compound, space group, expt., method, result
intermetallic Zr₂Ni₂In, "P4₂/mnm, tetragonal", -, DFT (r2SCAN), E_above_hull 0.0 meV per atom; cohesive energy Ec 5.16 eV/atom; electronic density of states at the Fermi level N(EF) 0.57 per eV per atom; Sommerfeld constant without mass enhancement 6.70 mJ/(mol K²); crystallographic density Dx 8.05 g/cm^3
TbCo₂Si₂ (terbium cobalt silicide), "I4/mmm, tetragonal", -, DFT (r2SCAN), E_above_hull 0.0 meV per atom; electronic density of states at the Fermi level N(EF) 0.44 per eV per atom; Sommerfeld constant without mass enhancement 5.15 mJ/(mol K²); crystallographic density Dx 7.64 g/cm^3
MgAg₄Sb₂ (magnesium silver antimonide), "R3̄m, rhombohedral", -, DFT (r2SCAN), E_above_hull 87 meV per atom; cohesive energy Ec 2.65 eV/atom; electronic density of states at the Fermi level N(EF) 0.21 per eV per atom; Sommerfeld constant without mass enhancement 3.50 mJ/(mol K²); crystallographic density Dx 7.90 g/cm^3; heat of formation with spin-orbit effects included -0.035 eV/atom
CaCoRhGe₂ (calcium cobalt rhodium germanide), "I4̄m2, tetragonal", -, DFT (r2SCAN), E_above_hull 24 meV per atom; cohesive energy Ec 4.61 eV/atom; electronic density of states at the Fermi level N(EF) 0.31 per eV per atom; Sommerfeld constant without mass enhancement 3.70 mJ/(mol K²); crystallographic density Dx 6.78 g/cm^3
NdGa₃(BO₃)₄, "R32, rhombohedral", "highest zone-centre phonon = 1333 cm⁻¹ (powder, IR absorption in KBr)", harmonic phonons in HSE06 (as a correction to r²SCAN's), "vibrational contribution to the entropy at T = 298 K at the HSE06 level 292 J/(mol K); heat capacity at 298 K in the harmonic approximation (HSE06) 310 J/(mol K); HSE06 ratio of the top to the bottom of the first phonon gap (1 if gapless) 1.18; highest zone-centre mode wavenumber from HSE06 neglecting LO/TO splitting 1359 cm⁻¹; HSE06 imaginary soft-mode frequency (most negative value, 0 if none) 0 cm⁻¹; lowest HSE06 optical phonon frequency at Γ (negative if imaginary) 29 cm⁻¹"
FrTi₃F₉ (francium titanium fluoride), "C2/m, monoclinic", -, r²SCAN+U, E_above_hull 0.0 meV per atom; electronic density of states at the Fermi level N(EF) 0.23 per eV per atom; Sommerfeld constant without mass enhancement 7.2 mJ/(mol K²); crystallographic density Dx 4.35 g/cm^3; heat of formation with spin-orbit effects included -3.538 eV/atom
intermetallic Ni₄AuGa, "C2/m, monoclinic", -, DFT (r2SCAN), E_above_hull 105 meV per atom; cohesive energy Ec 4.23 eV/atom; electronic density of states at the Fermi level N(EF) 0.96 per eV per atom; Sommerfeld constant without mass enhancement 13.62 mJ/(mol K²); crystallographic density Dx 11.46 g/cm^3; heat of formation with spin-orbit effects included -0.093 eV/atom
V₃PdN (vanadium palladium nitride), "Pm3̄m, cubic", -, DFT (PBEsol), lowest optical phonon frequency at Γ (imaginary shown as negative) 164.0 cm⁻¹; mean linear expansion coefficient α at 300 K 6.681 10⁻⁶/K; mean Gruneisen parameter ⟨γ⟩ (300 K) 1.699; constant-pressure heat capacity at 300 K 106.90 J/(mol K); entropy at 298.15 K 125.15 J/(mol K)